{"formula": "C15H7F3N2OS", "sg": "P-1", "xc": "DFT-HSE06", "computed min. direct gap [eV]": 3.72, "computed energy gap including spin-orbit interaction [eV]": 3.70}
{"formula": "SrSi2 (strontium disilicide)", "sg": "P63mc", "xc": "DFT-HSE06", "computed min. direct gap [eV]": 0.91, "lab value": "SrSi2 (P4132): smallest direct gap = 0.04 eV (polycrystal, interband onset in infrared optical conductivity)"}
{"formula": "Na4Ca2SnP4", "sg": "Cc", "xc": "DFT-HSE06", "computed min. direct gap [eV]": 1.56, "computed energy gap including spin-orbit interaction [eV]": 1.56, "computed Eg^dir (with SOC) [eV]": 1.56}
{"formula": "MnAl2Te4", "sg": "P-42m", "xc": "DFT-HSE06", "computed min. direct gap [eV]": 1.93, "computed energy gap including spin-orbit interaction [eV]": 1.78}